As measured, BiScO3 (C2) has a volume of 13.73 Å³/atom (diffraction). r²SCANh predicts that BiScO3 (R3c) has a mean atomic volume of 13.8 Å3/atom. In experiments on CuC8H16S4Br (I4), the volume is 10.49 Å³/atom (150 K, diffraction). r²SCAN+rVV10 predicts that CuC8H16S4Br (I4, #79) has a mean atomic volume of 10.1 Å3/atom. When Ti2S (Pnnm) is measured, the volume is 14.72 Å³/atom (diffraction). LDA gives Ti2S (P63/mmc) a mean atomic volume of 15.2 Å3/atom. HSE06 predicts that SSeZn2 (P-4m2, #115) (at p = 1.5 GPa) has a mean atomic volume of 21.1 Å3/atom. r²SCAN gives Sr3LaAu4 (Im-3m) a mean atomic volume of 27.2 Å3/atom. r²SCAN+rVV10 gives AlCu2GeTe4 (I-42m, #121) a mean atomic volume of 27.9 Å3/atom. r²SCAN+rVV10 gives Cu2PuRb2Te4 (C2/m, #12) a mean atomic volume of 31.1 Å3/atom. r²SCAN gives Sr3Al2Ge4 (C2/m) a mean atomic volume of 24.5 Å3/atom. WC gives CsPbSiO3F (P-6m2) a mean atomic volume of 19.8 Å3/atom. In the lab, O3Sb2 (Fd-3m) at ambient pressure shows a volume of 17.10 Å³/atom (diffraction). r²SCAN+D3(BJ) gives O3Sb2 (P2_1/m, #11) (at p = 8 GPa) a mean atomic volume of 14.5 Å3/atom. Experiment gives GeTeU (I4/mmm) a volume of 24.73 Å³/atom (diffraction). r²SCAN gives GeTeU (I4/mmm, #139) a mean atomic volume of 25.6 Å3/atom. r²SCAN gives CaNb4O11 (P6322) a mean atomic volume of 12.9 Å3/atom. In the lab, KO3Ta (Pm-3m) shows a volume of 12.69 Å³/atom (298 K, diffraction). MS0 gives cubic perovskite KO3Ta a mean atomic volume of 12.8 Å3/atom. r²SCAN gives As3Be2GePSn (P1, #1) (at p = 0.5 GPa) a mean atomic volume of 20.3 Å3/atom. HSE06 gives As2Ca2GePd4Si (Amm2, #38) a mean atomic volume of 18.4 Å3/atom. r²SCAN predicts that MgPt4Zn2Zr (P4/mmm, #123) has a mean atomic volume of 15.7 Å3/atom. HSEsol predicts that scheelite-type O4SrW has a mean atomic volume of 14.2 Å3/atom. r²SCAN+D3(BJ) gives GaIn2Se3 (C2/m, #12) a mean atomic volume of 27.8 Å3/atom. r²SCANh gives Sc3Al5O12 (Ia-3d) a mean atomic volume of 9.9 Å3/atom. r²SCAN predicts that Zr3Ti2Bi3 (P63/mcm) has a mean atomic volume of 22.1 Å3/atom. rev-vdW-DF2 gives PdSe3Si (C2/m, #12) (under uniaxial strain of +2% in the [100] direction) a mean atomic volume of 24.1 Å3/atom. r²SCAN+rVV10 gives CaIn2Sb (P4/mmm, #123) a mean atomic volume of 26.4 Å3/atom. Experimentally, unstrained NZr (Fm-3m) has a volume of 11.99 Å³/atom (diffraction). HSE06 gives NZr (P-62m, #189) (+2.4% biaxial strain parallel to (0001)) a mean atomic volume of 13.4 Å3/atom. r²SCAN+rVV10 gives BC3SSi3 (P-3m1, #164) a mean atomic volume of 11.3 Å3/atom. r²SCAN gives CaHgSi (Cmcm, #63) a mean atomic volume of 23.2 Å3/atom. PET-OMat-S (machine-learned potential) predicts that BeCl4Cu2 (I-42m, #121) (at p = 16 GPa) has a mean atomic volume of 15.5 Å3/atom. r²SCAN gives Ba5V5O14 (P-3m1) a mean atomic volume of 14.5 Å3/atom. r²SCAN gives BaCa2LaMnFeNb2O12 (Cc) a mean atomic volume of 12.7 Å3/atom. r²SCAN predicts that Pd5Au6 (Cmmm) has a mean atomic volume of 17.2 Å3/atom. r²SCAN predicts that Ba2IrO4 (I4_1/acd, #142) has a mean atomic volume of 15.4 Å3/atom. r²SCAN predicts that NaBi2ScO6 (R3) has a mean atomic volume of 14.0 Å3/atom. r²SCAN gives Al5Mo3Ti2 (C2/m, #12) a mean atomic volume of 15.4 Å3/atom.